{"formula": "LiY2Ti2O5S2", "sg": "Immm, No. 71", "xc": "r2SCAN", "remark": "the magnetic order is undecided", "maximum local magnetic moment [μ_B]": 0.26, "saturation magnetic polarisation J_s [T]": 0.05, "magnitude of the spin polarisation P at the Fermi energy [%]": 36, "FM stabilisation energy against the most favourable competing order [meV per magnetic atom]": 0.0}
{"formula": "TbRhIn5", "sg": "P4/mmm, No. 123", "xc": "PBE", "density [g/cm3]": 8.45, "decomposition energy (negative if stable) [meV/atom]": -17, "total density of states (TDOS) at E_F [per eV per atom]": 0.35}
{"formula": "Zr2RhIrBi2", "sg": "P-4m2", "xc": "r2SCAN+D4, averaged at 300 K", "avg. m_h* [m_0]": 0.56}
{"formula": "ZrFeSi", "sg": "Pnma, No. 62", "xc": "PBE", "average volume per atom [Å³/atom]": 14.9}
{"formula": "TaAs2S2", "sg": "R3m, No. 160", "xc": "PBEsol with the coupling to phonons", "Sommerfeld constant γ [mJ/(mol K²)]": 9.91}
{"formula": "TlTaO3", "sg": "R-3, No. 148", "xc": "PBE", "net magnetic moment μ [μB per atom]": 0.00}
{"formula": "LaBi2O4I", "sg": "P4mm, No. 99", "experiment": "LaBi2O4I (P4/mmm): volume 19.32 Å³/atom (diffraction)", "xc": "r2SCAN+rVV10", "average volume per atom [Å³/atom]": 19.7}
{"formula": "WMoN2Br2", "sg": "P-6m2", "case": "at 5 GPa", "xc": "r2SCAN+rVV10", "density of states within about 0.2 eV of the Fermi energy [states/eV per atom]": 0.709}
{"formula": "BaF2 (barium difluoride)", "sg": "P-6, No. 174", "xc": "HSE06", "net magnetic moment μ [μB per atom]": 0.00}
{"formula": "PdTaNbSe6", "sg": "Cm, No. 8", "case": "two-dimensional (2D) nanosheet, 1-layer", "xc": "rVV10", "cleavage energy E_cl [J/m^2]": 0.44}
{"formula": "ErPO4", "sg": "Cmcm", "xc": "r2SCAN", "density [g/cm3]": 6.18, "decomposition energy (negative if stable) [meV/atom]": 33}
{"formula": "FeSn2 (iron distannide)", "sg": "I4/mcm, No. 140", "experiment": "volume 18.92 Å³/atom (295 K, diffraction)", "xc": "r2SCAN", "average volume per atom [Å³/atom]": 19.2}
{"formula": "ZnSiN2 (zinc silicon nitride)", "sg": "R3m, No. 160", "case": "-3% isotropic strain within the (0001) plane", "xc": "HSE06@PBE", "theoretical lowest direct band-gap energy E_dir [eV]": 2.408}
{"formula": "L21 YPd2Sn", "xc": "r2SCAN", "electrical resistivity of a square nanowire 8 nm wide at 300 K (r2SCAN) [μΩ cm]": 125.4}
{"formula": "GaAl2Sb3", "sg": "P3m1", "case": "(11-20) surface, 8.8 Å film", "xc": "PET-MAD-S 1.6 (machine-learned potential)", "specific surface energy [J/m^2]": 0.64}
{"formula": "rock-salt lanthanum monotelluride", "sg": "Fm-3m, No. 225", "experiment": "density 6.68 g/cm³ (cubic, theoretical density)", "xc": "PBEsol", "density [g/cm3]": 6.78, "total density of states (TDOS) at E_F [per eV per atom]": 0.72}
{"formula": "Mn2O3", "sg": "R-3", "xc": "r2SCAN+rVV10", "net magnetic moment μ [μB per atom]": 0.00}
{"formula": "CdZnNCl", "sg": "Pmm2", "xc": "r2SCAN", "density [g/cm3]": 5.05, "cohesion energy [eV per atom]": 2.55}
{"formula": "FeInS3", "sg": "Cmcm, No. 63", "xc": "r2SCAN", "maximum local magnetic moment [μ_B]": 3.38, "saturation magnetic polarisation J_s [T]": 0.00, "FM stabilisation energy against the most favourable competing order [meV per magnetic atom]": -349.1}
{"formula": "Lu2Hf2O7", "sg": "P1", "xc": "r2SCAN", "net magnetic moment μ [μB per atom]": 0.00}
{"formula": "hexagonal zinc telluride", "sg": "P6_3mc, No. 186", "case": "(10-10) surface, 11.1 Å slab", "experiment": "ZnTe (P63mc): band gap 2.3 eV (nanostructure, micro-photoluminescence of single nanowires at room temperature)", "xc": "HSE06@PBE", "theoretical bandgap energy [eV]": 2.56}
{"formula": "LuFeC2", "sg": "Amm2", "xc": "r2SCAN", "density [g/cm3]": 9.16, "decomposition energy (negative if stable) [meV/atom]": 48, "cohesion energy [eV per atom]": 6.32, "total density of states (TDOS) at E_F [per eV per atom]": 0.41}
{"formula": "ZnSeO3", "sg": "Pnma", "xc": "HSE06", "theoretical minimum direct band gap [eV]": 5.40}
{"formula": "rhombohedral lanthanum tungsten nitride", "xc": "r2SCAN", "density [g/cm3]": 9.34, "cohesion energy [eV per atom]": 6.47}
{"formula": "AgSbO3 (silver metaantimonate)", "sg": "R-3c, No. 167", "xc": "r2SCAN", "shear modulus of elasticity [GPa]": 87, "Young's modulus of elasticity [GPa]": 225}
{"formula": "GdCoSi", "sg": "P4/nmm, No. 129", "xc": "r2SCAN", "maximum local magnetic moment [μ_B]": 7.21, "saturation magnetic polarisation J_s [T]": 0.00, "magnitude of the spin polarisation P at the Fermi energy [%]": 0.0, "FM stabilisation energy against the most favourable competing order [meV per magnetic atom]": -14}
{"formula": "LiGaSe2 (lithium selenogallate)", "sg": "I-42d, No. 122", "experiment": "band gap 3.4 eV (powder, optical band gap)", "xc": "DD-RSH-CAM with spin-orbit coupling", "theoretical bandgap energy [eV]": 3.64}
{"formula": "MnOF", "sg": "C2/m, No. 12", "xc": "r2SCAN+U", "average volume per atom [Å³/atom]": 11.2}
{"formula": "Mg3ONBr", "sg": "R3m, No. 160", "xc": "HSE06", "theoretical minimum direct band gap [eV]": 2.93}
{"formula": "CrSb3O6", "sg": "R3c, No. 161", "xc": "r2SCAN+U", "density [g/cm3]": 5.24, "decomposition energy (negative if stable) [meV/atom]": 171}
{"formula": "B2 CoGa", "sg": "Pm-3m", "xc": "PBE", "density of states within about 0.2 eV of the Fermi energy [states/eV per atom]": 0.584, "average band velocity magnitude at E_F [10⁵ m/s]": 2.614, "polarization-averaged intraband plasma energy [eV]": 4.227, "ρ_0λ averaged over transport directions [10⁻¹⁶ Ω m²]": 13.97}
{"formula": "CdB2O4 (cadmium metaborate)", "sg": "Ama2, No. 40", "case": "start: r²SCAN", "xc": "G0W0 from r2SCAN", "minimum over k of E_c(k) − E_v(k) in r2SCAN-based G0W0 [eV]": 6.36, "energy of the minimum direct gap above E_g in r²SCAN-based G₀W₀ [eV]": 0.16}